Computed values

LaYSbN2 [I4mm] by MACE-MPA-0 (machine-learned potential) (remark: doubtful: it relaxed to a cell whose proportions differ from the given one's by over 8%) → average volume per atom 22.9 A^3/atom
10H-silicon carbide [P3m1], +1% (10-10) biaxial strain by MEAM (force field) → average volume per atom 10.5 A^3/atom [lab value: unstrained SiC (P3m1): volume 10.34 Å³/atom (diffraction)]